Q: What does HSE06 hybrid DFT give for MgBiS2Br [C2/m]?
A: The formation energy is -1.0 eV per atom.

Q: What does r2SCAN+rVV10 give for trigonal Se (10-10) on trigonal SrMg2As2 (0001)?
A: The work of separation is 0.52 J/m², the shortest distance across is 2.63 Å and the interface dipole is 0.42 eV.

Q: What does r2SCAN+rVV10 with HSE06 band edges give for the rhombohedral NaLuS2 (10-14)/orthorhombic InSbS3 (001) heterojunction?
A: The valence offset (film less substrate) is 0.540 eV and the conduction offset (film less substrate) is 1.64 eV.

Q: What does r2SCAN meta-GGA give for Cu2MoO5 [C2/m]?
A: The electron density of states mass is 7.5 m_e, the effective density of conduction states at 300 K is 5.1e+20 per cm³, the distance to the next conduction band of its spin is 0.01 eV, the hole mass is 5.0 m_e, the hole density of states mass is 5.3 m_e and the effective density of valence states at 300 K is 3e+20 per cm³.

Task: estimate the r2SCAN meta-GGA result for orthorhombic beryllium silicon nitride (+1.6% equibiaxial strain in (001), other strain components zero).
Answer: lowest optical phonon at the zone centre (negative if imaginary) 304.0 cm⁻¹, mean electronic relative permittivity 4.292 and long-wavelength refractive index (mean over directions) 2.072

Q: What does DD-RSH-CAM give for Te on Cd's site in Cd2TeSe [I-42d]?
A: The transition level above valence band (+2/+1) is 0.43 eV, the transition level below conduction band (+2/+1) is 1.46 eV, the transition level above valence band (+1/0) is 0.82 eV, the transition level below conduction band (+1/0) is 1.06 eV, the transition level above valence band (0/-1) is 1.79 eV and the transition level below conduction band (0/-1) is 0.10 eV.

Task: estimate the r2SCAN+U result for the In3VO6(111) surface [Ia-3].
Answer: surface energy 1.0 J/m²

Q: What does HSE06 hybrid DFT give for interstitial Co in amorphous Zr2Al2O7 (mean over sites) (remark: this method missed its lab check; a learned potential made the glass; only 1 of 6 sites gave a value)?
A: The vertical level above valence band (charge +1 to 0) is 5.37 eV and the vertical level below conduction band (charge +1 to 0) is 0.17 eV.

Q: What does r2SCAN+rVV10 with HSE06 band edges give for a fcc Ag (111)/hexagonal ZnO (11-20) Schottky contact (remark: this method failed a lab check: a barrier's change between two metals on one substrate)?
A: The electron barrier is 0.434 eV and the hole barrier is 2.09 eV.
Measurements on Ag on ZnO find a Schottky barrier for electrons of 0.99 eV ((000-1) face, chemically cleaned, air-exposed, highest value, ideality factor 1.06, I-V).

Task: estimate the r2SCAN meta-GGA result for Sr4NiZn3 [Pmm2].
Answer: electrons per atom (filled shells, Ni 3d) 9.2, band centre from the Fermi level (filled shells, Ni 3d) -1.32 eV, electrons per atom (filled shells, Zn 3d) 10 and band centre from the Fermi level (filled shells, Zn 3d) -7.32 eV

Task: estimate the r2SCAN+D4 result for hexagonal Bi2Ge2Te5 [P-3m1].
Answer: formation energy -0.1 eV per atom
When it is measured, the formation enthalpy is -210 kJ/mol (powder, 298 K, EMF of concentration cells).

Q: What does r2SCAN meta-GGA give for MgPd3Al6 [P2_1/m]?
A: The formation energy is -0.5 eV per atom.

Q: What does r2SCAN meta-GGA give for γ0-lithium magnesium orthosilicate (300 K)?
A: The lattice thermal conductivity is 11 W/(m K), the isotopically pure lattice thermal conductivity is 11 W/(m K), the lattice thermal conductivity in 100 nm grains is 6.7 W/(m K), the lattice thermal diffusivity is 4.1 mm²/s, the isochoric heat capacity is 2.64 MJ/(m³ K) and the heat capacity weighted anharmonic linewidth percent of frequency is 1.6.

Task: estimate the r2SCAN+rVV10 result for Ba2SrIr [Immm].
Answer: volume 45 Å³ per atom

Task: estimate the DFT (PBEsol) result for Sr2NbO4 [I4/mmm].
Answer: volume 14 Å³ per atom

Q: What does r2SCAN+rVV10 give for LiTlSn2I6 [R3]?
A: The nearest neighbours (Li–I) is 2.99 Å, the nearest neighbours (Sn–I) is 3.05 Å and the nearest neighbours (Tl–I) is 3.38 Å.

Task: estimate the r2SCAN meta-GGA result for ZrNb2Si [Cmcm].
Answer: interband ε2 (3 eV) 17 and interband ε2 (5 eV) 11

Q: What does PET-OMat-S (machine-learned potential) give for AgNiIn2Bi2 [F222]?
A: The lowest optical phonon at the zone centre (negative if imaginary) is 26.99 cm⁻¹.

Task: estimate the HSE06 hybrid DFT result for Pt on Ca's site in Ca2Pt3O8 [R-3m].
Answer: transition level above valence band (+1/0) 0.32 eV, transition level below conduction band (+1/0) 2.59 eV, transition level above valence band (0/-2) 2.54 eV and transition level below conduction band (0/-2) 0.37 eV

Task: estimate the r2SCAN meta-GGA result for TiCo2B4 [Immm].
Answer: elastic constant (C11) 539 GPa, elastic constant (C12) 170 GPa, elastic constant (C13) 144 GPa, elastic constant (C22) 454 GPa, elastic constant (C23) 170 GPa and elastic constant (C33) 640 GPa

Task: estimate the r2SCAN meta-GGA result for Ti2TaNb [P4/mmm].
Answer: states at the Fermi level per eV per atom of its element (Ti 3d) 0.94, states at the Fermi level per eV per atom of its element (Ta 5d) 1.04 and states at the Fermi level per eV per atom of its element (Nb 4d) 1.12

Q: What does r2SCAN meta-GGA give for La12AlSi5 [Immm]?
A: The absorption of a small sphere in water (400 to 700 nm) is 17 μm²/μm³ and the absorption of a small sphere in water (700 to 1350 nm) is 4.7 μm²/μm³.

Q: What does r2SCAN meta-GGA give for ScHf3Ir12 [P4/mmm]?
A: The electrons per atom (filled shells, Sc 3d) is 2.0, the band centre from the Fermi level (filled shells, Sc 3d) is -2.63 eV, the electrons per atom (filled shells, Hf 5d) is 3.1, the band centre from the Fermi level (filled shells, Hf 5d) is -3.33 eV, the electrons per atom (filled shells, Ir 5d) is 7.9 and the band centre from the Fermi level (filled shells, Ir 5d) is -3.01 eV.

Task: estimate the r2SCAN meta-GGA result for CaMgAu4 [P6/mmm].
Answer: plasma frequency 6.97 eV, rms Fermi velocity 10.9 ×10⁵ m/s, resistivity times mean free path 11.3 ×10⁻¹⁶ Ω m², lowest plasma frequency 5.25 eV, highest plasma frequency 7.68 eV and resistivity times mean free path along best axis 9.12 ×10⁻¹⁶ Ω m²